First-principles data

| Formula | Symmetry | Case | experiment | Theory | Remark | Result |
|---|---|---|---|---|---|---|
| Y8CP3Se4 | R-3m | - | - | r2SCAN | - | EFG tensor eigenvalue V_zz for C 0.18 ×10²¹ V/m²; quadrupole asymmetry parameter for carbon 0.00; EFG tensor eigenvalue V_zz for P -0.41 ×10²¹ V/m²; quadrupole asymmetry parameter for phosphorus 0.71 |
| ScGe2BiTe5 | P3m1 | - | - | r²SCAN+rVV10 | - | formation energy per atom -0.5 eV atom⁻¹ |
| AuZnBi | R-3m | - | - | r²SCAN+rVV10 | - | electronic density of states at the Fermi level N(E_F) 0.41 per eV per atom |
| FeSi4As4 | P1 | - | - | r2SCAN | - | elastic constant C45 9.4 GPa; elastic constant C46 -6.6 GPa; elastic constant C56 0.8 GPa |
| TaNb | Cmmm | - | - | r2SCAN | - | partial DOS of Ta 5d states at E_F per eV and Ta atom 1.18; partial DOS of Nb 4d states at E_F per eV and Nb atom 1.10 |
| Tl2PbMnCl8 | P2/m | - | - | r²SCAN+U+rVV10 | - | DOS(E_F) (with SOC) 0.27 per eV per atom |
| K2CaHgCl6 | R3 | - | - | r²SCAN+rVV10 | - | EFG tensor eigenvalue V_zz for Ca 0.62 ×10²¹ V/m²; quadrupole asymmetry parameter for calcium 0.00; absolute value of the nuclear quadrupole coupling constant of calcium 0.614 MHz; max. NQR freq. (Ca) 0.132 MHz |
| SrMg11Pt | C2/m | - | - | OFR2 | - | density of electronic states g(E) within roughly 0.4 eV on either side of the Fermi level 0.491 states/eV per atom |
| C6H4HgN4S2 | C2/c | - | - | r²SCAN+rVV10 | - | first moment of the normalized mercury partial phonon density of states 64 1/cm; first moment of the normalized carbon partial phonon density of states 809 1/cm; first moment of the normalized nitrogen partial phonon density of states 608 1/cm; first moment of the normalized hydrogen partial phonon density of states 1671 1/cm; first moment of the normalized sulfur partial phonon density of states 242 1/cm |
| EuSeO4 | Cmcm | - | - | r2SCAN | - | O 2p orbital occupancy per atom 4.7; occupied O 2p band centre relative to E_F -6.42 eV |
| Hg3Zn4Te7 | R3m | R3m chemical order, 14% hetero-pairs | - | HSE06 | doubtful: it includes the strain energy of another functional's geometry | energy measured from that of the R3m ordering with an unlike-pair fraction of 43% 0.686 meV atom⁻¹ |
| Hf4ZrCu | P4/mmm | - | - | r2SCAN | - | unscreened intraband plasma energy 3.71 eV; minimum unscreened ħω_p over polarizations 3.03 eV; energy of the lowest-lying plasmon 16.62 eV; Q_LSP (−ε′/ε″) at 633 nm 0.43; fraction of incident sunlight absorbed by an opaque specimen 39 %; fraction of daylight transmitted by a 10-nm-thick film 28 % |
| SrGaOsO5 | C2/c | - | - | r2SCAN | - | AFM–PM transition temperature T_N 302 K; mean-field critical temperature 671 K; Weiss temperature -586 K; width of the magnon spectrum 151 meV; spin-wave velocity v_sw (maximum) 82 km s⁻¹; lowest spin-wave speed c_min 22 km s⁻¹ |
| AgCu2InF8 | I-4 | - | - | r²SCAN+U | - | In 5p orbital occupancy per atom 0.5; band center ε_5p − E_VBM of occupied In states -5.69 eV; F 2p orbital occupancy per atom 5.7; band center ε_2p − E_VBM of occupied F states -4.43 eV |
| BiCoSbO6 | P4_2nm | 600 K | - | r²SCAN+U | - | frequency below which phonons contribute 50% of κ_L 66 1/cm; frequency below which phonons contribute 90% of κ_L 160 1/cm |
| MgHgTe2 | R3m | free carriers (electrons) | - | r²SCAN + SOC | The undoped crystal's own electrons and holes change the coefficient by 10 μV/K or more up to 10¹⁸ per cm³ at 900 K, and the second set's often at heavier doping and lower temperature too. Those values hang on the gap, and on giving electrons and holes the same relaxation time. r2SCAN usually makes a gap too narrow. HSE06 gives these bands a gap of 0.74 eV | Seebeck coefficient (1e+18 cm⁻³ doping, 600 K) -250 uV/K; Seebeck coefficient (1e+19 cm⁻³ doping, 600 K) -104 uV/K |
| TeO2 | P212121 | - | TeO2 (alpha-TeO2 (paratellurite), P41212): smallest direct gap = 3.79 eV (powder, diffuse reflectance spectroscopy) | HSE06 | - | calculated direct band gap 4.41 eV |
| Sc2MnCuC | P4/mmm | - | - | r2SCAN | - | reflectivity for light of wavelength 450 nm 41 %; reflectivity for light of wavelength 550 nm 41 %; reflectivity for light of wavelength 633 nm 40 %; reflectivity for light of wavelength 650 nm 42 % |
| ThCdNAs | R-3m | +1.5% uniaxial strain along [11-20], other dimensions held | - | PBEsol | - | lowest Γ-point phonon frequency excluding acoustic modes (imaginary reported as negative) 59.75 1/cm |
| Rb2PaI4Br2 | C2/m | - | - | r²SCAN+rVV10 shifted to the HSE06 gap | - | refractive index nearly perpendicular to (100) at a wavelength of 589 nm 1.83; b-axis refractive index at 589 nm 1.88; 589 nm refractive index for polarization 7° off the c-axis 1.88 |
| Rb3PbCr2Cl9 | C2 | - | - | HSE06 | - | calculated VBM–CBM gap 2.4 eV |
| NiAs-type PtSn | P6_3/mmc | +1.6% isotropic strain within the (11-20) plane | unstrained PtSn (P63/mmc): volume = 19.78 Å³/atom (diffraction) | HSE06 | - | volume per atom 20 Å3/atom |
| NaSr2WO6 | P2_1/c | - | - | r2SCAN | - | W local moment -0.04 μ_B |
| MgSn2O5 | Cc | - | - | r2SCAN | - | density 5.96 g/cm3; energy relative to competing phases 39 meV atom⁻¹; crystal binding energy relative to isolated atoms 4.92 eV atom⁻¹ |
| LiAgNp2O2Te2 | P-4m2 | - | - | r2SCAN | - | EFG tensor eigenvalue V_zz for Te -13.1 ×10²¹ V/m²; quadrupole asymmetry parameter for tellurium 0.63 |
| AlSi | Pmma | - | - | r2SCAN | - | density 2.52 g/cm3; energy relative to competing phases 59 meV atom⁻¹; crystal binding energy relative to isolated atoms 4.07 eV atom⁻¹; density of states at the Fermi energy 0.23 per eV per atom |
| YMn7O12 | Im-3 | - | - | r²SCAN+U | - | magnetic polarization J 1.59 T; spin polarization at the Fermi level 100 % |
| Fr3CoF7 | Pbam | - | - | r²SCAN+U | - | mean Co spin moment together with the spin it induces in its surroundings 1 μ_B |
| CaGa2S4(110) slab | P2_1/c | - | - | r2SCAN | perhaps lowered by a distortion | surface energy σ 0.5 J/m2 |
| YTeO3(NO3) | Cmce | - | - | r²SCAN+rVV10 shifted to the HSE06 gap | - | direct absorption edge (α = 1 μm⁻¹) 4.40 eV; calculated blueshift of the absorption onset from the bandgap 0.19 eV; direct absorption edge (α = 10 μm⁻¹) 4.48 eV; coefficient of direct absorption for 589 nm light 0.00 per μm; theoretical maximum power conversion efficiency of a 0.5 μm thick solar cell from direct absorption 0.0 % |
| Y8Ge3CTe4 | R-3m | - | - | r²SCAN+rVV10 | - | CIELAB lightness L* 65; a* 4; b* 1; metric chroma C*_ab 4 |
| TiNbMo6 | P4/mmm | - | - | r2SCAN | - | bulk elastic modulus 240 GPa |